Computed values

1. Ba2GaSbO6 (Fm-3m): GGA-PBEsol lowest optical phonon at the zone centre (negative if imaginary) 108.5 cm⁻¹, mean linear thermal expansion coefficient at 300 K 11.12 10⁻⁶/K, mean Grüneisen parameter at 300 K 1.943, heat capacity at constant pressure at 300 K 210.9 J/(mol K), entropy at 298.15 K 231.3 J/(mol K)
2. OsSbS (P2_1/c, No. 14): GGA-PBEsol lowest optical phonon at the zone centre (negative if imaginary) 105.9 cm⁻¹, mean linear thermal expansion coefficient at 300 K 5.713 10⁻⁶/K, mean Grüneisen parameter at 300 K 1.417, heat capacity at constant pressure at 300 K 67.41 J/(mol K), entropy at 298.15 K 80.55 J/(mol K)
3. hafnium niobium carbide (Hf3NbC4) (Pmmm, No. 47): r²SCAN lowest optical phonon at the zone centre (negative if imaginary) 125.5 cm⁻¹, mean linear thermal expansion coefficient at 300 K 5.710 10⁻⁶/K, mean Grüneisen parameter at 300 K 1.787, heat capacity at constant pressure at 300 K 152.00 J/(mol K), entropy at 298.15 K 154.56 J/(mol K)
4. VPd2Ag intermetallic (P4/mmm, No. 123): r²SCAN lowest optical phonon at the zone centre (negative if imaginary) 94.01 cm⁻¹, mean linear thermal expansion coefficient at 300 K 13.70 10⁻⁶/K, mean Grüneisen parameter at 300 K 2.491, heat capacity at constant pressure at 300 K 100.56 J/(mol K), entropy at 298.15 K 145.40 J/(mol K)
5. half-Heusler VCoSn: r²SCAN lowest optical phonon at the zone centre (negative if imaginary) 229.4 cm⁻¹, mean linear thermal expansion coefficient at 300 K 7.816 10⁻⁶/K, mean Grüneisen parameter at 300 K 1.621, heat capacity at constant pressure at 300 K 69.06 J/(mol K), entropy at 298.15 K 84.33 J/(mol K)
6. tetragonal SiS2: GGA-PBEsol lowest optical phonon at the zone centre (negative if imaginary) 114.6 cm⁻¹, mean linear thermal expansion coefficient at 300 K 10.16 10⁻⁶/K, mean Grüneisen parameter at 300 K 0.496, heat capacity at constant pressure at 300 K 61.68 J/(mol K), entropy at 298.15 K 71.67 J/(mol K); vs experiment: SiS2 (Ibam): heat capacity 61.62 J/(mol K) (298.15 K, adiabatic calorimetry), standard entropy 80.3 J/(mol K) (298 K)
7. WNiCuAl intermetallic (F-43m, No. 216): GGA-PBEsol lowest optical phonon at the zone centre (negative if imaginary) 140.1 cm⁻¹, mean linear thermal expansion coefficient at 300 K 11.07 10⁻⁶/K, mean Grüneisen parameter at 300 K 2.260, heat capacity at constant pressure at 300 K 98.16 J/(mol K), entropy at 298.15 K 146.04 J/(mol K)
8. NbMo (Cmmm): PET-OMAD-S (machine-learned potential) lowest optical phonon at the zone centre (negative if imaginary) 173.8 cm⁻¹, mean linear thermal expansion coefficient at 300 K 6.009 10⁻⁶/K, mean Grüneisen parameter at 300 K 1.529, heat capacity at constant pressure at 300 K 47.24 J/(mol K), entropy at 298.15 K 61.44 J/(mol K)